orthorhombic Co2O3F (#64) / r²SCAN+U / θ_CW -708 K
monoclinic La2CoF8 (#12) / r²SCAN+U / θ_CW -0.96 K
EuCoOSe (P63mc) / r²SCAN+U / θ_CW -157 K
Ca3CrTa3N8 (R-3m) / r2SCAN meta-GGA / θ_CW -102 K
cubic Sr2YRuO6 (#225) / r2SCAN meta-GGA / θ_CW -348 K; vs measured: Sr2YRuO6 (P21/c): Curie-Weiss temperature -292 K
monoclinic HfVF6 (#12) / r²SCAN+U / θ_CW -11 K
cubic Ba2NiUO6 (#225) / r²SCAN+U / θ_CW 29 K
trigonal CaCoRuO6 (#149) / r²SCAN+U / θ_CW -8.9 K